formula  space group  system  experiment  functional  remark  result
orthorhombic tungsten dioxide  Pbcn  -  WO2 (P21/c): formation enthalpy -560.7 kJ/mol (298 K)  r2SCAN meta-GGA  -  formation enthalpy -2.05 eV atom⁻¹
VZn3  Pm-3m  at 8 GPa  -  r2SCAN meta-GGA  -  theoretical bandgap energy 0.00 eV
trigonal SrGaGeH  P3m1  biaxially strained by +0.5% in the (0001) plane  -  DFT-LDA  -  energy relative to the unstrained structure 0.476 meV per atom; average in-plane stress (σxx + σyy)/2 (tensile > 0) 0.828 GPa
trigonal Rb₄BaCaAg₂  P3m1  -  -  r2SCAN+rVV10  -  D_calc 2.53 g/cm^3; ΔE vs. competing phases 75 meV per atom; cohesive energy per atom 1.82 eV atom⁻¹; density of states at the Fermi level 0.66 per eV per atom
orthorhombic La₂AcTaO₇  Cmcm  -  -  r2SCAN meta-GGA  -  D_calc 7.81 g/cm^3; cohesive energy per atom 7.21 eV atom⁻¹
tetragonal CoPdBe₂  P4/mmm  -  -  linear response in PBEsol  -  electron-phonon coupling constant 0.13
monoclinic Na₂CdO₂  C2  -  -  HSE06 hybrid DFT  -  net spin moment 0.00 μ_B/atom
rock-salt KCl  Fm-3m  at 4 GPa  KCl (Fm-3m) at ambient pressure: Grüneisen parameter 1.44 (298 K, thermodynamic Grüneisen parameter); KCl (rocksalt, Fm-3m) at ambient pressure: linear thermal expansion coefficient 36.5 10⁻⁶/K  DFT (PBEsol)  doubtful  average linear thermal expansion coefficient at 300 K 17.40 ×10⁻⁶ K⁻¹; heat-capacity-weighted average of the mode Grüneisen parameters at 300 K 1.284